Computed values

Y2Pt3CuAl2 in P3m1 by PBEsol → room-temperature resistivity 21.5 uOhm cm
CaPuO4 in R-3m by r²SCAN → density of states effective mass for electrons 4.9 m0, effective density of states for electrons at T = 300 K 2.7e+20 per cm³, energy separation to the next conduction band of the same spin 0.23 eV, ΔE from CBM to opposite-spin CBM 0.71 eV, hole effective mass 1.8 m0, m_h* (DOS) 1.2 m0
Ba₃Sc₄O₉ in R-3m, No. 166, p-type carriers by r2SCAN with spin–orbit coupling → maximum power factor per unit relaxation time (PF/τ) for Seebeck magnitudes ≥ 100 μV/K at 300 K 4.8 ×10¹⁰ W/(m K² s)
SrLa₃In₄ in P4/mmm, No. 123 by r²SCAN → bulk modulus K 46 GPa
HfZnPN in R-3m, No. 166 by r²SCAN → mean Bader basin volume V_Bader of Hf 11.8 Å³, mean Bader basin volume V_Bader of Zn 12.2 Å³, mean Bader basin volume V_Bader of P 21.8 Å³, mean Bader basin volume V_Bader of N 13.7 Å³
Ba2Zn3In4Ga in P-4m2 by r²SCAN → Ga quadrupolar coupling magnitude 20.5 MHz, highest Ga NQR frequency 10.3 MHz
Sc₅FeTe₆ in P-31m, No. 162 by PBEsol+DMFT → maximum PM-phase persistent d-shell moment 2.545 Bohr magnetons, largest instantaneous d-shell magnetic moment 2.668 Bohr magnetons
SrSn₃I₈ in R-3m, No. 166 by HSE06 → theoretical band gap 2.65 eV
TlPaNpO6 in Imma, 237Np Mössbauer spectrum by r²SCAN → Np IS vs. NpAl₂ -62 mm/s
Sr2BiScO6 in P21/c by r²SCAN → bulk modulus K 141 GPa
K₂PbCd₂Te₄ in C2/m, No. 12, uniaxially strained by +1% along [100] by PBEsol → uniaxial normal stress (compression negative) 0.391 GPa
tetrafluorobenzene in P2₁/c, No. 14 by HSE06 → theoretical smallest valence-to-conduction band separation at the same k-point 5.33 eV, theoretical E_gap with SO coupling 4.94 eV
YMg₃Pt₁₂ in P4/mmm, No. 123 by r²SCAN → EFG V_zz (Y) -0.32 ×10²¹ V/m², Y quadrupolar asymmetry parameter η_Q 0.00
Ca2Al2SiO7 in P21 by HSE06 → theoretical band gap 6.12 eV; vs expt.: Ca2Al2SiO7 (tetragonal, P-421m): optical gap 5.74 eV (powder, host absorption edge, undoped, diffuse reflectance)
Zr2IrNiGe4 in Pm, +3% uniaxial strain along [001], other dimensions held by PBEsol → electronic DOS in a window of about ±0.2 eV centered on the Fermi energy 0.377 states/eV per atom, elastic strain energy 9.936 meV per atom, uniaxial normal stress (compression negative) 6.199 GPa
Ir₂NbVO₈ in Pmmm, No. 47 by LDA → electronic DOS in a window of about ±0.4 eV centered on the Fermi energy 0.432 states/eV per atom, near-E_F spin polarization 23.47 %, maximum atom-resolved spin moment 0.714 Bohr magnetons
Ba₂Pd₅Ge₄ in Cmce, No. 64 by r²SCAN → average Bader charge of Ba 1.32 e, average Bader charge of Pd -0.53 e, average Bader charge of Ge 0.01 e
KBH4 in P42/nmc by vdW-DF2 → atomic volume 12.2 A^3/atom; vs expt.: volume 12.01 Å³/atom (diffraction)
LiAg₂La₃O₆ in C2/m, No. 12 by r²SCAN → static dielectric constant ε_0 12.5
WNi₂Rh₃ in Cmmm, No. 65 by r²SCAN → imaginary dielectric function ε_2 (interband only) at 0.5 eV 80, imaginary dielectric function ε_2 (interband only) at 0.75 eV 74, imaginary dielectric function ε_2 (interband only) at 1 eV 63, imaginary dielectric function ε_2 (interband only) at 1.25 eV 55, imaginary dielectric function ε_2 (interband only) at 1.5 eV 52, imaginary dielectric function ε_2 (interband only) at 2 eV 39
Zr₅Si₃ in I4/mcm, No. 140 by r²SCAN → unscreened free-carrier plasma energy ħω_p 2.36 eV, smallest eigenvalue of the unscreened plasma frequency tensor 2.08 eV, lowest-energy plasmon 17.47 eV, total solar absorptance of an opaque surface 46 %, daylight transmittance of a 10 nm film 26 %, width of the hyperbolic region 0.00 eV
ordered Sb₂Se₁.₅S₁.₅ in Pmc2₁, No. 26, Sn substituting for Sb (SnSb), 2b site (0.5, 0.42, 0.94), under growth conditions most favorable to the defect by r2SCAN+rVV10 with HSE06 band edges (remark: further charges may be stable) → defect formation energy of the +1 charge state for E_F at the valence band edge 0.10 eV, defect formation energy of the 0 charge state for E_F at the valence band edge 0.62 eV, defect formation energy of the -1 charge state for E_F at the valence band edge 1.09 eV
manganese(IV) sulfate in C2/m, No. 12 by r2SCAN+U+rVV10 → elastic constant C44 10.1 GPa, elastic constant C55 20.2 GPa, elastic constant C66 9.3 GPa, elastic constant C15 -4.5 GPa, elastic constant C25 -1.8 GPa, elastic constant C35 -15.2 GPa
V₄RuRh₄ in I4/mmm, No. 139 by r²SCAN → bulk modulus K 230 GPa
Cr2ZrO7 in Pnnm by r2SCAN+U → density of states at the Fermi energy 0.11 per eV per atom
ordered Hf₀.₅Zr₀.₅Ru in Fm-3m, No. 225 by r²SCAN → formation enthalpy -0.79 eV/atom
Ti₄NbIn₃ in I4/mmm, No. 139 by r²SCAN (remark: metallic, and in good metals electrons carry most of the heat) → B/G 2.38, longitudinal sound velocity v_L 5.08 km/s, shear-wave speed c_s 2.63 km/s, v_m 2.95 km/s, Debye temperature θ_D 332 K, theoretical minimum κ_L 0.83 W m-1 K-1
crystalline Ti₃WC₄/a-Al₂O₃ stack, interfacial oxygen 2 nm⁻² by r²SCAN (remark: a learned potential made the glass) → work function of the separated electrode 5.275 eV, ideal work of separation with unrelaxed surfaces 2.068 J/m^2
LaRhAl₆ in P4/mmm, No. 123 by r²SCAN → EFG V_zz (La) 9.24 ×10²¹ V/m², La quadrupolar asymmetry parameter η_Q 0.00, La quadrupolar coupling magnitude 46.0 MHz, highest La NQR frequency 9.86 MHz, EFG V_zz (Rh) 2.60 ×10²¹ V/m², Rh quadrupolar asymmetry parameter η_Q 0.00
zinc tantalate in P4₂/mnm, No. 136 by r2SCANh → theoretical smallest valence-to-conduction band separation at the same k-point 4.31 eV; vs expt.: ZnTa2O6 (Pbcn): band gap 4.36 eV
amorphous C₇Fe₈₃P₁₀ by r²SCAN (remark: a learned potential made the glass; some cells are partly ordered; this method failed its lab check) → vibrational contribution to the thermal conductivity at 300 K 0.89 W m-1 K-1
KZn₄Sb₃O₁₂ in R3, No. 146 by r²SCAN (remark: signs depend on the cell's orientation) → Pockels coefficient r33 -0.27 pm/V, Pockels coefficient r11 -0.20 pm/V, Pockels coefficient r13 0.12 pm/V, Pockels coefficient r41 -0.12 pm/V, Pockels coefficient r22 0.10 pm/V, Pockels coefficient r51 0.05 pm/V